Computed values

With PBE+D3, we obtain for xenotime yttrium phosphate [I4<sub>1</sub>/amd, tetragonal] a mean atomic volume of 12.0 Å³/atom. When it is measured, the volume is 11.87 Å³/atom (diffraction).